RbSrCrCl6 (P-31c) / r2SCAN+U+rVV10 / energy above the hull (EAH): 76 meV atom⁻¹ / density: 2.63 g/cc
Mo$_5$Ir (Amm2, orthorhombic) / HSE06 hybrid DFT (remark: doubtful: it includes the strain energy of another functional's geometry) / ΔE$_f$: 0.27 eV atom⁻¹
chalcopyrite In$_{0.5}$Ga$_{0.5}$As(101) surface, top layer half a plane of As, then Ga / r2SCAN+rVV10 / perpendicular relaxation of the outermost arsenic atoms away from the slab's central plane: -0.18 Å
NbCo$_4$In (F-43m, cubic) / r2SCAN meta-GGA / average partial charge on niobium by Bader partitioning: 1.07 e / average partial charge on cobalt by Bader partitioning: -0.32 e / average partial charge on indium by Bader partitioning: 0.22 e
Nb$_2$Rh$_5$Pt$_5$(100) surface (C2/m, monoclinic), t$_{film}$ = 10.4 Å / HISS / E$_{vac}$ − E$_F$: 4.54 eV
Cd$_4$SiSe$_6$ (Cc, monoclinic) / r2SCAN+rVV10 / mean atomic volume: 26.0 Å³/atom; vs experiment: volume = 25.83 Å³/atom (diffraction)
HfPtGe (P31m), neutral Hf vacancy, 27-atom cell, from the pure elements / PET-OMat-S (machine-learned potential) / formation energy E$_f$: 1.78 eV
PaBr$_2$Cl (Imm2, orthorhombic) / HSE06 hybrid DFT / calculated electronic band gap: 1.23 eV
LaTh$_4$Se$_5$ (C2/m, monoclinic) / r2SCAN+rVV10 / luminous transmittance of a 10 nm thick film: 64 % / width of the hyperbolic region: 0.00 eV / avg. Im ε$_{inter}$ for λ from 800 to 2500 nm: 27
ScZrBi (P4/nmm) / r2SCAN meta-GGA / bulk modulus B: 81 GPa
Ca2NiAg (Amm2) / r2SCAN meta-GGA / principal EFG component V$_{zz}$ at the Ni site: 1.25 ×10²¹ V/m² / (V$_{xx}$ − V$_{yy}$)/V$_{zz}$ at the Ni site: 0.56 / abs(C$_Q$) for Ni: 4.92 MHz / frequency of the uppermost Ni NQR line: 2.58 MHz / principal EFG component V$_{zz}$ at the Ag site: 6.33 ×10²¹ V/m² / (V$_{xx}$ − V$_{yy}$)/V$_{zz}$ at the Ag site: 0.86
PdC10N2H10Cl4 (C2/m) / r2SCAN+rVV10 / electron effective mass for density of states calculations: 5.2 m_e / effective density of states for electrons at room temperature: 3e+20 cm⁻³ / energy separation between the two lowest conduction bands: 0.68 eV / m$_h$: 18 m_e / DOS effective mass m*$_{DOS}$ (holes): 22 m_e / effective valence band density of states (300 K): 2.6e+21 cm⁻³
CaRuAsF (P4/nmm, tetragonal) / r2SCAN meta-GGA / mean atomic volume: 16.6 Å³/atom
Ca$_2$Ni$_4$PtGe$_3$ (P-4m2, tetragonal) / r2SCAN meta-GGA / shortest Ni–Ge bond length: 2.33 Å / shortest Ni–Pt bond length: 2.46 Å / shortest Ca–Ni bond length: 3.06 Å
CaCo$_2$Ga$_3$ (Cmcm, orthorhombic) / r2SCAN meta-GGA / largest atomic magnetic moment: 1.46 μB / net magnetization: 0.00 T / modulus of the electron spin polarization P(E$_F$): 0.00 % / energy of the lowest non-ferromagnetic order relative to the ferromagnetic state: -18 meV per magnetic atom
Ca$_2$YGa$_8$ (Immm, orthorhombic) / r2SCAN meta-GGA / yttrium 4d occupation number per atom: 1.9 / band center ε_4d − E$_F$ of occupied Y states: -2.02 eV / gallium 4s occupation number per atom: 1.0 / band center ε_4s − E$_F$ of occupied Ga states: -6.95 eV / gallium 4p occupation number per atom: 2.4 / band center ε_4p − E$_F$ of occupied Ga states: -3.18 eV
SrCu2Si2 (Fmmm) / PET-OMAD-S (machine-learned potential) / VRH shear modulus G: 59.19 GPa / Young's modulus (Voigt–Reuss–Hill average): 144.4 GPa / elastic stiffness coefficient c$_{11}$: 170.0 GPa / elastic stiffness coefficient c$_{12}$: 31.22 GPa / elastic stiffness coefficient c$_{13}$: 52.36 GPa / elastic stiffness coefficient c$_{33}$: 162.3 GPa
Hg$_2$Al$_3$ (P-3m1, trigonal) / PET-OMAD-S (machine-learned potential) (remark: without LO-TO splitting) / highest Γ-point phonon frequency: 227 cm^-1
KH3Se2O6 (Pbcn) / r2SCAN+rVV10 / mean atomic volume: 12.6 Å³/atom
Cd$_3$Zn$_2$Se$_2$S$_2$Te (Imm2, orthorhombic) / DFT (PBEsol) / polycrystalline shear wave velocity: 1.928 km/s / θ$_D$^el: 219.8 K / direction-averaged hole mass m$_h$ (harmonic mean): 0.510 m_e
CsYCdSe$_3$ (Cmcm, orthorhombic) / r2SCAN+rVV10 / lattice vibrational free energy at 50 K: 20 meV atom⁻¹ / lattice vibrational free energy at 100 K: 13 meV atom⁻¹ / lattice vibrational free energy at 200 K: -15 meV atom⁻¹ / lattice vibrational free energy at 298 K: -54 meV atom⁻¹ / lattice vibrational free energy at 600 K: -219 meV atom⁻¹ / lattice vibrational free energy at 1000 K: -499 meV atom⁻¹
Ta2Cr4Zn3N3 (C2/c) / r2SCAN meta-GGA / ΔE$_f$: -0.48 eV atom⁻¹
TaB(111) covered by Cu(001) / r2SCAN+rVV10 / work of separation W$_{sep}$: 3.54 J/m^2 / work of adhesion (lesser of the work of separation and twice the metal surface energy): 3.54 J/m^2 / equilibrium wetting angle θ$_{eq}$: 41 ° / interfacial spacing d: 1.79 Å
SrCa2SnTe4 (P2/m), (001) surface, ending in half a plane of SrSn over 2 Te / r2SCAN+rVV10 / surface formation energy: 0.67 J/m^2